According to PBEsol+DMFT, the (100) surface plane of V-Co compound V3Co7 [C2/m] (6.2 Å thick film) has a Sommerfeld parameter γ of 63.70 mJ/(mol K²).

At the PBEsol+DMFT level, Mo2SeTe7V2 [P3m1] (at the lattice parameters of W2Mo2SeTe7) shows a Sommerfeld parameter γ of 40.94 mJ/(mol K²).

According to PBEsol+DMFT, ZrVS4 [P-3m1] has a Sommerfeld parameter γ of 36.720 mJ/(mol K²).

At the PBEsol+DMFT level, the Ta-Co compound Ta2Co [I4/mcm] shows a Sommerfeld parameter γ of 5.763 mJ/(mol K²).

At the PBEsol+DMFT level, BaCoGa6 [P4/mmm] shows a Sommerfeld parameter γ of 11.056 mJ/(mol K²).

According to PBEsol+DMFT, S4Se2Te2V3W [P3m1] (at the lattice parameters of WMo3S4Se2Te2) has a Sommerfeld parameter γ of 59.93 mJ/(mol K²).

At the PBEsol+DMFT level, the Ti-Ni-Cu-Al compound TiNiCuAl [P-6m2] shows a Sommerfeld parameter γ of 9.876 mJ/(mol K²).

At the PBEsol+DMFT level, a (110) thin film of molybdenum oxide MoO2 (thickness: approx. 10 Å) shows a Sommerfeld parameter γ of 3.810 mJ/(mol K²).

At the PBEsol+DMFT level, LaRhGe3 [I4mm] shows a Sommerfeld parameter γ of 3.950 mJ/(mol K²). As measured, it has a Sommerfeld coefficient of 4.92 mJ/(mol K²) (by heat capacity, on a single crystal).

At the PBEsol+DMFT level, the Co-Al-Sn compound Co5Al4Sn [P4/mmm] shows a Sommerfeld parameter γ of 14.15 mJ/(mol K²).

At the PBEsol+DMFT level, the lanthanum copper oxide LaCuO3 [R-3c] (+1% biaxial strain in (0001), no Poisson relaxation) shows a Sommerfeld parameter γ of 3.820 mJ/(mol K²).

At the PBEsol+DMFT level, BaNbO6PbTi [I4/mmm] shows a Sommerfeld parameter γ of 8.42 mJ/(mol K²).

According to PBEsol+DMFT, the chromium tungsten titanium carbide Cr3WTi2C6 [C2/m] has a Sommerfeld parameter γ of 46.45 mJ/(mol K²).

At the PBEsol+DMFT level, the Cu-Co-Zn-Ga compound CuCoZnGa [F-43m] shows a Sommerfeld parameter γ of 10.368 mJ/(mol K²).

According to PBEsol+DMFT, C12H12I4CuN2 [P-1] has a Sommerfeld parameter γ of 4.62 mJ/(mol K²).

At the PBEsol+DMFT level, the Ni-Ag-Sn compound Ni12Ag3Sn [P4/mmm] shows a Sommerfeld parameter γ of 182.9 mJ/(mol K²).